First-principles data

calcite-type gallium borate by PBE0@PBE -> calculated VBM–CBM gap 6.82 eV
wurtzite zinc sulfide in P6$_{3}$mc, uniaxial [0001] strain of -0.5% by GGA-PBEsol (remark: without LO-TO splitting) -> highest optical phonon frequency at Γ 342 cm^-1; vs expt.: unstrained ZnS (F-43m): highest zone-centre phonon = 276.9 cm⁻¹ (inelastic neutron scattering at room temperature)
SnSi$_{3}$C$_{4}$ in R3m by GGA-PBE -> volume 11.9 Å³/atom
ZrV$_{2}$O$_{6}$F$_{2}$ in C2/m by r²SCAN+D4 -> density 3.20 g/cm³